Simulation summary

Li2ZnTi3O8 (space group R3m); DFT (r2SCAN); density: 4.02 g/cm³; energy above competing phases: 38 meV/atom; cohesive energy: 5.83 eV/atom [experiment: Li2ZnTi3O8 (ordered spinel, P4332): density 3.97 g/cm³ (X-ray density)]
dolomite CaMgC2O6, at 9 GPa; HSE06@PBE; computed smallest direct gap: 7.797 eV
Li2SrSnS4 (space group I-42m); DFT (PBEsol); volume: 22 Å³ per atom [experiment: volume 21.94 Å³/atom (296 K, diffraction)]
Fe8Si3O16 (space group P1), transition: Curie; r2SCAN+U fit to orders, Monte Carlo; Curie temperature by the fit to orders: 340 K